First-principles data

We ran DFT (PBEsol) on CaCAs2 in R-3m and found that its elastic constant C44 is -2.06 GPa.
We ran r2SCAN meta-GGA on HgPb3 in Pm-3m and found that its density is 11.58 g/cm³, its energy above competing phases is 22 meV/atom and its states at Fermi level is 0.48 per eV per atom.
When Zr3Ni8Ga5 in Pm-3m is calculated with DFT (PBE), the volume is 13.9 Å³/atom.
When SiSn in P63mc (under biaxial strain of +2.25% in the (0001) plane, other dimensions fixed) is calculated with DFT-LDA, the energy relative to the unstrained cell is 13.22 meV/atom and the mean in-plane stress, positive in tension is 3.380 GPa.
When La2NiCoO6 in R-3 (double counting: following, kelvin: 600) is calculated with PBEsol+DMFT at 600 K, the magnetic ions' share of the states at the poorer edge of that gap is 77 %.
We ran r2SCAN meta-GGA on Fr2RbCdF5 in P4/mmm and found that its density is 6.00 g/cm³ and its energy above competing phases is 32 meV/atom.
We ran RPBE on cubic perovskite SrVO3 (without spin polarization) and found that its calculated band gap is 0.00 eV.
When cubic rubidium zinc fluoride (using the KZnF3 cell parameters) is calculated with DFT (PBE), the mean electron effective mass is 0.43 m_e.
In the lab, CuInO2 (R-3m) shows a = 3.292, c = 17.388 Å (delafossite). When delafossite copper indium oxide is calculated with DFT (PBEsol), the lattice constant a is 3.299 Å, the lattice constant c is 17.37 Å, the density is 6.399 g/cm³ and the mean distance to the nearest neighbour is 1.922 Å.
We ran DFT (PBE) on rock salt scandium arsenide in Fm-3m (ε_biax = +2.4% in the (001) plane) and found that its lowest optical phonon at the zone centre (negative if imaginary) is 196.6 cm⁻¹.
We ran r2SCAN, averaged at 300 K on NaSnAs in Pca21 and found that its mean hole mass is 0.77 mₑ.
When CdTiGeO5 in C2/c is calculated with r2SCAN meta-GGA, the density is 5.44 g/cm³, the energy above competing phases is 14 meV/atom and the cohesive energy is 5.24 eV/atom.
We ran SevenNet-0 (machine-learned potential) on NaN3 (sodium azide) in R-3m and found that its volume is 15.3 Å³/atom.
When ScInGaN3 in P3m1 is calculated with PET-MAD-S 1.6 (machine-learned potential), the lowest optical phonon at the zone centre (negative if imaginary) is 104.8 cm⁻¹, the mean lattice thermal conductivity at 300 K is 5.511 W/(m K), the lattice thermal conductivity across the c axis at 300 K is 5.589 W/(m K), the lattice thermal conductivity along the c axis at 300 K is 5.354 W/(m K) and the mean lattice thermal conductivity at 300 K with a single isotope of each element is 5.520 W/(m K).
When Nb2Co4GaGe in P4/mmm is calculated with r2SCAN meta-GGA, the volume is 13.1 Å³/atom.
When TaMo3N4 in P-6m2 is calculated with MACE-MPA-0 (machine-learned potential), the lowest optical phonon at the zone centre (negative if imaginary) is 92.93 cm⁻¹.
When a 2D form of SnO (tin monoxide) (ε_biax = +4% in plane) is calculated with PET-OMAD-S (machine-learned potential), the energy relative to the unstrained cell is 25.46 meV/atom and the mean in-plane stress, positive in tension is 2.618 N/m.
When InGaBN3 in Imm2 is calculated with r2SCAN meta-GGA, the density is 6.237 g/cm³, the mean distance to the nearest neighbour is 1.842 Å, the lattice constant a is 3.019 Å, the lattice constant b is 3.026 Å, the lattice constant c is 13.84 Å and the mean distance from the N site to its first shell of neighbours is 1.873 Å.
We ran r2SCAN meta-GGA on Lu3CuSiS7 in P63 and found that its net magnetic moment is 0.00 μB/atom.
We ran DFT (PBEsol) on scheelite-type NaO4Re (using the NaO4I cell parameters) (remark: doubtful) and found that its mean distance from the Re site to its 4 nearest neighbours is 1.742 Å.
We ran a learned potential, quasi-harmonic to first order, on a structure that the potential relaxed and DFT didn't on YSi in Pnma and found that its mean linear thermal expansion at 300 K by a learned potential is 7.5 10⁻⁶/K, its mean linear thermal expansion from 300 to 1000 K by a learned potential is 8.1 10⁻⁶/K, its mean Grüneisen parameter at 300 K by a learned potential is 1.12, its thermal pressure coefficient at 300 K by a learned potential is 1.74 MPa/K, its thermal expansion along a at 300 K by a learned potential is 6.3 10⁻⁶/K and its thermal expansion along b at 300 K by a learned potential is 8.6 10⁻⁶/K.
We ran r2SCAN meta-GGA on BaAuSi in P63/mmc and found that its calculated band gap is 0.00 eV.
We ran r2SCAN fit to orders on RaNiMn2O6 in Cm (transition: Curie) and found that its Curie-Weiss temperature by the fit to orders is -96 K.
Measurements on unstrained ZnO (P63mc) find a volume of 11.90 Å³/atom (293 K, diffraction). We ran PBEsol+D3(BJ) on ZnO (zinc oxide) in F-43m (uniaxial [111] strain of -3%) and found that its volume is 11.5 Å³/atom.
We ran HSE06@PBE on a 2D form of CdI2 (cadmium iodide) (bilayer, 180° twist, I above subsurface I) and found that its ionization energy is 6.82 eV.
In experiments on CuAlTe2 (I-42d), the band gap is 2.06 eV. When CuAlTe2 (copper aluminum ditelluride) in P-4m2 is calculated with HSE06 hybrid DFT, the calculated least direct gap is 1.68 eV.
When YCu2 in Imma is calculated with r2SCAN meta-GGA, the width of the hyperbolic range of photon energy is 0.00 eV, the chroma C* is 17, the lightness L* is 83, the redness a* is 7, the yellowness b* is 15 and the least plasma energy over polarisations is 3.78 eV.
When RuSe2 (ruthenium diselenide) in Pnnm is calculated with DFT (PBEsol), the calculated smallest direct gap is 1.099 eV.
When Ba2MoO4 in I4/mmm is calculated with r2SCAN+U, the net magnetic moment is 0.00 μB/atom.
When Rb3Ga5Al4 in I-4m2 is calculated with r2SCAN meta-GGA, the density is 3.88 g/cm³, the energy above competing phases is 13 meV/atom and the cohesive energy is 2.70 eV/atom.
Measurements on Li2O (Fm-3m) find a volume of 8.22 Å³/atom (diffraction). When antifluorite lithium oxide is calculated with rigid-ion Morse (force field), the volume is 8.2 Å³/atom.
When RbK2As7 in Cc is calculated with r2SCAN meta-GGA, the density is 3.40 g/cm³ and the cohesive energy is 2.71 eV/atom.